B2 VRu(211) slab by r2SCAN+rVV10 => surface energy 3.05 J/m2
tetragonal silicon disulfide in #122 by HSE => calculated least direct gap 4.15 eV
aluminum niobate in #15 by LDA => formation energy -3.18 eV/atom
Cu₃FePdO₈ in #5 by r²SCAN => magnetic moment 0.00 μB/atom
CdZnSe₂(11-20) slab in #160, 4.2 Å thick layer by HSE06@PBE => calculated smallest direct gap 2.953 eV [measured: bulk CdZnSe2 (alloy, F-43m): band gap = 2.1 eV (experimental value quoted from Adachi's 2009 compilation)]
LiNb₂S₄ in #164 by r²SCAN => formation energy -1.38 eV/atom
Mg₆AuGa₂ in #174 by r²SCAN => share of sunlight that a flat surface absorbs 25 %, plasmonic quality −ε1/ε2 at 300 nm 2.16, reflectance at 300 nm 77 %, transmittance of daylight through a film 10 nm thick 13 %, contrast of the reflectance between polarisations at 300 nm 1 points, ratio of the second-greatest to the greatest of the three principal plasma energies 0.78
PdAsS in Pnma by r²SCAN => formation energy -0.14 eV/atom
InAl₂PAs₂ in #119, +0.75% (001) biaxial strain by LDA => electron effective mass 0.11 m_e
InAlS₃ in #169 by HSEsol => calculated band gap 3.46 eV
Rb₃Tl₅ in #15 by r2SCAN+rVV10 => density 6.85 g/cm³, energy above competing phases 37 meV/atom, cohesive energy 1.91 eV/atom, states at Fermi level 0.29 per eV per atom
Tl₂AgFeF₆ in #83 by r2SCAN with spin-orbit coupling, self-consistent => self-consistent anisotropy constant K in r2SCAN -0.11 MJ/m³, self-consistent anisotropy energy per magnetic atom in r2SCAN -0.118 meV